Calculated properties

At the r2SCAN+U level, Sr2FeRuO6 (space group Fm-3m) shows a largest on-site spin moment (sphere-integrated) of 3.92 Bohr magnetons.
At the r2SCAN+U level, LiY5Mo2O12 (space group Cm, no. 8) shows a largest on-site spin moment (sphere-integrated) of 0.92 Bohr magnetons and an energy of the lowest competing magnetic order relative to the lowest altermagnetic order of -1.8 meV per magnetic atom.
At the r²SCAN level, CoRuRh2 (space group Pmmm, no. 47) shows a largest on-site spin moment (sphere-integrated) of 2.05 Bohr magnetons.
According to r²SCAN, Gd2Pd2Cd (space group P4/mbm) has a largest on-site spin moment (sphere-integrated) of 7.10 Bohr magnetons and an energy of the lowest competing magnetic order relative to the lowest altermagnetic order of -14 meV per magnetic atom.
According to r²SCAN, CrFeSb4 (space group P2/m, no. 10) has a largest on-site spin moment (sphere-integrated) of 3.08 Bohr magnetons.
According to r²SCAN, AgIrF5 (space group C2/c, no. 15) has a largest on-site spin moment (sphere-integrated) of 0.47 Bohr magnetons and an energy of the lowest competing magnetic order relative to the lowest altermagnetic order of -0.5 meV per magnetic atom.
According to r²SCAN, MoFe2Pt5 (space group Pbam, no. 55) has a largest on-site spin moment (sphere-integrated) of 3.39 Bohr magnetons and an energy of the lowest competing magnetic order relative to the lowest altermagnetic order of -14 meV per magnetic atom.
According to r2SCAN+rVV10, BaAuCrTe3 (space group P21/m) has a largest on-site spin moment (sphere-integrated) of 3.23 Bohr magnetons.
At the r²SCAN level, ZnInCrS4 (space group Imma, no. 74) shows a largest on-site spin moment (sphere-integrated) of 2.78 Bohr magnetons and an energy of the lowest competing magnetic order relative to the lowest altermagnetic order of -25 meV per magnetic atom.
According to r2SCAN+U, Cd2CoF6 (space group P42/mnm, no. 136) has a largest on-site spin moment (sphere-integrated) of 2.65 Bohr magnetons and an energy of the lowest competing magnetic order relative to the lowest altermagnetic order of -0.5 meV per magnetic atom.
At the r²SCAN level, Ti4CrSi3 (space group I4/mcm, no. 140) shows a largest on-site spin moment (sphere-integrated) of 2.05 Bohr magnetons.
At the r²SCAN level, V2AuAl (space group I4/mmm, no. 139) shows a largest on-site spin moment (sphere-integrated) of 1.57 Bohr magnetons.
At the r²SCAN level, Nb4O5 (space group P42/nmc, no. 137) shows a largest on-site spin moment (sphere-integrated) of 0.17 Bohr magnetons and an energy of the lowest competing magnetic order relative to the lowest altermagnetic order of -4.3 meV per magnetic atom.
According to r²SCAN, SrRu2O6 (space group P63/mcm, no. 193) has a largest on-site spin moment (sphere-integrated) of 1.41 Bohr magnetons and an energy of the lowest competing magnetic order relative to the lowest altermagnetic order of -147 meV per magnetic atom. In experiments on SrRu2O6 (P-31m), the ordered moment is 1.4 μB (for Ru, roughly).
At the r2SCAN+U level, LiNiF4 (space group C2/m, no. 12) shows a largest on-site spin moment (sphere-integrated) of 0.94 Bohr magnetons.
At the r2SCAN+U level, YMnO4 (space group I41/amd, no. 141) shows a largest on-site spin moment (sphere-integrated) of 1.53 Bohr magnetons.
At the r²SCAN level, VMoSb4 (space group Cm) shows a largest on-site spin moment (sphere-integrated) of 1.26 Bohr magnetons.
According to r2SCAN+rVV10, RbCeMnTe3 (space group Cmcm) has a largest on-site spin moment (sphere-integrated) of 4.29 Bohr magnetons and an energy of the lowest competing magnetic order relative to the lowest altermagnetic order of -8.7 meV per magnetic atom.
According to r2SCAN+U, Mg6ZnCoO8 (space group P4/mmm, no. 123) has a largest on-site spin moment (sphere-integrated) of 2.57 Bohr magnetons.
According to r2SCAN+U, MgCoP2O7 (space group P-1, no. 2) has a largest on-site spin moment (sphere-integrated) of 2.57 Bohr magnetons.
At the r²SCAN level, Ce2Zn17 (space group R-3m, no. 166) shows a largest on-site spin moment (sphere-integrated) of 0.94 Bohr magnetons.
At the r²SCAN level, beta-Cu2P2O7 shows a largest on-site spin moment (sphere-integrated) of 0.71 Bohr magnetons.
According to r²SCAN, VCoRhCu (space group F-43m, no. 216) has a largest on-site spin moment (sphere-integrated) of 1.45 Bohr magnetons.
At the r²SCAN level, Zr2TiSn (space group P4/mmm) shows a largest on-site spin moment (sphere-integrated) of 1.43 Bohr magnetons.
According to r2SCAN+U, Mg3Mn2O8 (space group Cmce) has a largest on-site spin moment (sphere-integrated) of 1.54 Bohr magnetons and an energy of the lowest competing magnetic order relative to the lowest altermagnetic order of -6.1 meV per magnetic atom.
According to r2SCAN+U, RbMnCr2O8 (space group P-1, no. 2) has a largest on-site spin moment (sphere-integrated) of 3.25 Bohr magnetons.
According to r2SCAN+U, MnSnF6 (space group R-3, no. 148) has a largest on-site spin moment (sphere-integrated) of 4.28 Bohr magnetons.
At the r²SCAN level, NiPd2Pt7Sb2 (space group Cmmm, no. 65) shows a largest on-site spin moment (sphere-integrated) of 1.17 Bohr magnetons.
According to r²SCAN, Zr2Mn3Si (space group P63/mmc, no. 194) has a largest on-site spin moment (sphere-integrated) of 3.25 Bohr magnetons and an energy of the lowest competing magnetic order relative to the lowest altermagnetic order of -68 meV per magnetic atom.
According to r²SCAN, Ca2FePt2 (space group Immm, no. 71) has a largest on-site spin moment (sphere-integrated) of 3.14 Bohr magnetons.
At the r²SCAN level, KFePd3O8 (space group Cm, no. 8) shows a largest on-site spin moment (sphere-integrated) of 3.69 Bohr magnetons.
At the r²SCAN level, Mn2Rh4GaAl (space group P4/mmm) shows a largest on-site spin moment (sphere-integrated) of 3.91 Bohr magnetons.